Compound; Space group; Case; Method; Remark; Result; expt.
K2MgH3F; Immm; -; PET-MAD-S 1.6 (machine-learned potential); without LO-TO splitting; highest optical phonon frequency at Γ 1192 cm-1; -
B2PSb; R3m; at 12 GPa; r2SCAN; -; "min. optical phonon freq. at Γ (imag. as negative) 151.1 cm-1; lattice thermal conductivity (κxx + κyy + κzz)/3 at 300 K 234.2 W m-1 K-1; lattice thermal conductivity perpendicular to the c axis at 300 K 256.8 W m-1 K-1; κph ∥ c at 300 K 189.2 W m-1 K-1; average lattice thermal conductivity of the isotopically pure crystal at 300 K 305.3 W m-1 K-1"; -
TaNb6In; Pm-3; -; r2SCAN; -; "shortest Nb–Nb distance 2.57 Å; nearest-neighbour bond length d(Ta–Nb) 2.94 Å; nearest-neighbour bond length d(Nb–In) 2.97 Å"; -
BaSr3S4; P4/mmm; (111) surface, ending in BaS over SrS, from the bulk band edges; r²SCAN+rVV10; -; E_vac − E_CBM 2.0 eV; -
BaMg2Bi2(10-11)/Sb2AsS2(20-1) interface; -; -; r²SCAN+rVV10; -; "work of separation 0.54 J m-2; closest atomic contact across the interface 2.65 Å"; -
skippenite (Bi2Se2Te); R-3m; +3% biaxial strain in the (11-20) plane; HSE06+D3; -; V/N 32 Å3/atom; unstrained Bi2Se2Te (R-3m): volume = 29.43 Å³/atom (diffraction)
Mn2CoAl; P4mm; -; r2SCAN; -; "a 2.951 Å; lattice parameter c 5.922 Å"; -
SrBiAs; P21/m; -; r²SCAN+rVV10; -; "G 21.8 GPa; Young's modulus 55.0 GPa; Poisson's ratio ν 0.26; ρ_calc 6.83 g/cm^3; hydrostatic bulk modulus 36.2 GPa; universal elastic anisotropy index 0.97"; -